AlLi<sub>3</sub>F<sub>6</sub> (Pna2<sub>1</sub>, No. 33) | r2SCAN meta-GGA | static permittivity: 7.2
TiLi<sub>2</sub>F<sub>6</sub> (P4<sub>2</sub>/mnm, No. 136) | DFT (PBEsol) | static permittivity: 8.8
Sr3CaRhO6 (R-3c) | PBEsol+U | static permittivity: 15.6
TaLuN<sub>2</sub>O (Ima2, No. 46), keeping the LaTaN<sub>2</sub>O lattice | DFT (PBEsol) | static permittivity: 134.1
HT-clinoenstatite MgSiO<sub>3</sub> | r2SCAN meta-GGA | static permittivity: 6.5; vs experiment: MgSiO3 (enstatite, Pbca): static permittivity 8 (typical rounded value, at MHz to GHz)
Ga<sub>2</sub>MgGeN<sub>4</sub> (Pmm2, No. 25) | DFT-LDA (remark: doubtful) | static permittivity: 10.0
Gd2(C3H2O6)3·6H2O (R32) | r2SCAN+rVV10 and HSE06 | static permittivity: 4.7
ZnAs2 (P21/c) | r2SCAN meta-GGA | static permittivity: 12.8; vs experiment: static permittivity 15
TlAlMo2O8 (P-3m1) | r2SCAN meta-GGA (remark: has imaginary modes) | static permittivity: 9.3
cubic MnRbCl<sub>3</sub> | r2SCAN+U and HSE06 | static permittivity: 10.6
UCs<sub>2</sub>O<sub>4</sub> (Cmmm, No. 65) | DFT (PBEsol) | static permittivity: 7.9
C<sub>8</sub>H<sub>10</sub>MnN<sub>12</sub> (P-1, No. 2) | r2SCAN+rVV10 and HSE06 | static permittivity: 4.2
NaScTe2 (P63/mmc) | DFT-LDA (remark: doubtful) | static permittivity: 20.6
La3RhO6 (R-3) | r2SCAN meta-GGA | static permittivity: 17.0
AlScLa<sub>2</sub>O<sub>6</sub> (P-6m2, No. 187) | DFT (PBEsol) | static permittivity: 21.2
AlCdSbTe (Cc, No. 9) | HSEsol | static permittivity: 11.3
Al<sub>5</sub>P<sub>4</sub>As (Imm2, No. 44) | DFT (PBEsol) (remark: doubtful) | static permittivity: 10.7
BaNi2V2O8 (R-3) | PBEsol+U | static permittivity: 11.7
AuGeAs (C2, No. 5) | r2SCAN meta-GGA | static permittivity: 27.1
AlNaSe<sub>2</sub> (C2, No. 5), under uniaxial strain of +2.4% in the [010] direction, other dimensions fixed | DFT (PBEsol) | static permittivity: 4.8
Al<sub>2</sub>BeTe<sub>3</sub>Se (P1, No. 1), uniaxially strained by +3% along [100] | r2SCAN meta-GGA | static permittivity: 9.0
Cu6TaNbSe8 (F-43m) | r2SCAN meta-GGA | static permittivity: 7.0
Nb<sub>2</sub>HfO<sub>7</sub> (Pa-3, No. 205), under an applied pressure of 2 GPa | r2SCAN meta-GGA | static permittivity: 10.3
PdKCsCl<sub>4</sub> (Pmmm, No. 47), under biaxial strain of -3% in the (001) plane | DFT (PBEsol) | static permittivity: 5.0
orthorhombic Nd2NiO4 (Cmce) | r2SCAN+U and HSE06 | static permittivity: 35.2
Bi2O3 (P-421c) | DFT (PBEsol) | static permittivity: 35.7; vs experiment: Bi2O3 (P21/c): static permittivity 18.2 (298 K, at 2 MHz)
InB<sub>6</sub>As<sub>7</sub> (R3, No. 146) | DFT (PBEsol) | static permittivity: 11.9
Sr2YCu2AlO7 (Ima2) | r2SCAN and HSE06 | static permittivity: 13.7
Mg<sub>2</sub>STe (R3m, No. 160) | r2SCAN meta-GGA | static permittivity: 7.2
ZnCd<sub>3</sub>Te<sub>4</sub> (P-43m, No. 215) | r2SCAN and r2SCAN+rVV10 | static permittivity: 10.5
C2H4N8O2Zn (C2/c) | r2SCAN and r2SCAN+rVV10 | static permittivity: 5.2
CdK<sub>4</sub>As<sub>2</sub> (R-3m, No. 166) | r2SCAN and r2SCAN+rVV10 | static permittivity: 7.7